DFT results

When MnTe2 (R-3m, no. 166) is calculated with r2SCAN+rVV10, the E above hull is 46 meV per atom, the cohesive energy per atom is 3.19 eV per atom, the electronic density of states at the Fermi level N(EF) is 0.31 per eV per atom, the unenhanced Sommerfeld coefficient γ is 2.22 mJ/(mol K²), the volumetric mass density is 5.93 g/cc and the formation energy with SOC is -0.366 eV per atom. In the lab, MnTe2 (Pa-3) shows a density of 6.15 g/cm³ (from lattice constant) and a formation enthalpy of -124.7 kJ/mol (powder, 298 K, EMF with liquid electrolyte). When Sc2NiIrGa4 (Amm2, no. 38) is calculated with r2SCAN, the E above hull is 16 meV per atom, the cohesive energy per atom is 4.64 eV per atom, the electronic density of states at the Fermi level N(EF) is 0.50 per eV per atom, the unenhanced Sommerfeld coefficient γ is 9.44 mJ/(mol K²), the volumetric mass density is 8.01 g/cc and the formation energy with SOC is -0.736 eV per atom.